- F1 Na3 Te1 (Pm-3m, No. 221), under an applied pressure of 2 GPa: HLE16 mean electronic relative permittivity 3.236, long-wavelength refractive index (mean over directions) 1.799, birefringence (extraordinary less ordinary index) 0.000
- Br6 K2 La1 Rb1 (R3, No. 146): r²SCAN+D3(BJ) mean electronic relative permittivity 2.548, long-wavelength refractive index (mean over directions) 1.596, birefringence (extraordinary less ordinary index) -0.003
- NaAg4Cl5 (I4/mmm): EV93 mean electronic relative permittivity 3.890, long-wavelength refractive index (mean over directions) 1.972, birefringence (extraordinary less ordinary index) -0.026
- CuAsS2 (Pnma): DFT (PBEsol) (remark: doubtful) mean electronic relative permittivity 15.74, mean lattice thermal conductivity at 300 K 2.788 W/(m K), mean lattice thermal conductivity at 300 K with a single isotope of each element 2.793 W/(m K), long-wavelength refractive index (mean over directions) 3.967
- Cd1 O2 Sr1 (Pnma, No. 62): r²SCAN+D3(BJ)-ATM (remark: doubtful) mean electronic relative permittivity 4.484, long-wavelength refractive index (mean over directions) 2.118
- F9 Ga2 Sc1 (P-3m1, No. 164): DFT (PBEsol) mean electronic relative permittivity 2.191, long-wavelength refractive index (mean over directions) 1.480, birefringence (extraordinary less ordinary index) 0.002
- C1 O2 (C2, No. 5), biaxial ε∥ = -1%, (001) plane: r²SCAN+D3(BJ) mean electronic relative permittivity 2.695, long-wavelength refractive index (mean over directions) 1.642; vs measured: unstrained C1 O2 (solid, Pa-3): refractive index 1.41 (at 589 nm)
- Be1 Hg1 Mg2 S4 (R3m, No. 160): DFT (PBEsol) (remark: doubtful) mean electronic relative permittivity 5.490, long-wavelength refractive index (mean over directions) 2.343
- H1 In1 Si1 Sr1 (P3m1, No. 156): DFT (PBEsol) (remark: doubtful) mean electronic relative permittivity 15.85, long-wavelength refractive index (mean over directions) 3.981
- As1 Be1 Cs1 (P4/nmm, No. 129): DFT (PBEsol) (remark: doubtful) mean electronic relative permittivity 9.505, long-wavelength refractive index (mean over directions) 3.083
- Ca2 Cd1 Mg3 Sb4 (Cm, No. 8): DFT (PBEsol) (remark: doubtful) mean electronic relative permittivity 12.11, long-wavelength refractive index (mean over directions) 3.480
- Cd1 K2 S4 Th1 (P2/m, No. 10): r2SCAN meta-GGA mean electronic relative permittivity 4.668, long-wavelength refractive index (mean over directions) 2.161
- Mg2PbGeN4 (Pmn21): DFT (PBEsol) (remark: doubtful) mean electronic relative permittivity 7.194, long-wavelength refractive index (mean over directions) 2.682
- F1 La1 Se1 (P-6m2, No. 187): DFT (PBEsol) (remark: doubtful) mean electronic relative permittivity 6.653, long-wavelength refractive index (mean over directions) 2.579
- K1 Na1 P2 Zn2 (P4mm, No. 99): r2SCAN meta-GGA (remark: doubtful) mean electronic relative permittivity 7.497, long-wavelength refractive index (mean over directions) 2.738
- Au1 Fr1 Se1 (Cmcm, No. 63), using the FrAuS cell parameters: DFT (PBEsol) (remark: doubtful) mean electronic relative permittivity 5.545, long-wavelength refractive index (mean over directions) 2.355
- O4 Pt1 Zn2 (Cmmm, No. 65): DFT (PBEsol) (remark: doubtful) mean electronic relative permittivity 5.436, long-wavelength refractive index (mean over directions) 2.332
- Cd1 Hg1 Mg1 Te3 (C222_1, No. 20): DFT (PBEsol) (remark: doubtful) mean electronic relative permittivity 9.603, long-wavelength refractive index (mean over directions) 3.099
- Be1 Br2 Cl1 Rb1 (Cmc2_1, No. 36): r2SCAN meta-GGA mean electronic relative permittivity 2.622, long-wavelength refractive index (mean over directions) 1.619
- Ag2 As1 O8 P1 Sr2 (Amm2, No. 38): r²SCAN+D3(BJ) mean electronic relative permittivity 3.296, long-wavelength refractive index (mean over directions) 1.815
- As1 Br2 Cd3 Cl1 (Pm, No. 6): r2SCAN meta-GGA (remark: doubtful) mean electronic relative permittivity 4.445, long-wavelength refractive index (mean over directions) 2.108
- Bi2 Ca1 O6 Ti1 (R3, No. 146): r²SCAN+D3(BJ)-ATM mean electronic relative permittivity 5.667, long-wavelength refractive index (mean over directions) 2.381, birefringence (extraordinary less ordinary index) -0.133
- AsRhF6 (R-3): N12 mean electronic relative permittivity 4.567, long-wavelength refractive index (mean over directions) 2.137
- B4 Ga1 P4 Sb1 (I-4, No. 82): DFT (PBEsol) mean electronic relative permittivity 11.16, long-wavelength refractive index (mean over directions) 3.341
- I4 In1 K2 Tl1 (P2/m, No. 10): GAM mean electronic relative permittivity 3.955, long-wavelength refractive index (mean over directions) 1.989
- KNaNb2O6 (R3m): DFT (PBEsol) mean electronic relative permittivity 5.445, long-wavelength refractive index (mean over directions) 2.333, birefringence (extraordinary less ordinary index) -0.089; vs measured: KNaNb2O6 (alloy, Amm2): electronic permittivity 4.8 (99% dense, 295 K, oscillator fit to infrared reflectivity and THz spectra); Na0.5K0.5NbO3 (alloy, Amm2): refractive index 2.247 (film, at 670 nm, in the basal plane, 298 K, waveguide refractometry)
- bixbyite In2O3, biaxial ε∥ = +1.2%, (001) plane: r²SCAN+D4 mean electronic relative permittivity 4.365, long-wavelength refractive index (mean over directions) 2.089; vs measured: unstrained In2O3 (Ia-3): electronic permittivity 4.5, refractive index 1.95 (at 1250 nm)
- Cu2AlGaSTe3 (P1): DFT-LDA (remark: doubtful) mean electronic relative permittivity 11.48, long-wavelength refractive index (mean over directions) 3.389
- Ca2 La1 Nb1 O6 (C2/m, No. 12): r²SCAN+D3(BJ)-ATM mean electronic relative permittivity 4.329, long-wavelength refractive index (mean over directions) 2.081
- Pt2 Si2 Ti1 Zr1 (P-4m2, No. 115), biaxial ε∥ = -2.4%, (100) plane: DFT (PBEsol) (remark: doubtful) mean electronic relative permittivity 17.28, long-wavelength refractive index (mean over directions) 4.157
- Al1 Ga1 In2 S4 (Cm, No. 8): r²SCAN+D3(BJ) mean electronic relative permittivity 8.162, long-wavelength refractive index (mean over directions) 2.857
- Bi1 Nb1 O4 (C2/c, No. 15): r2SCAN meta-GGA mean electronic relative permittivity 6.145, long-wavelength refractive index (mean over directions) 2.479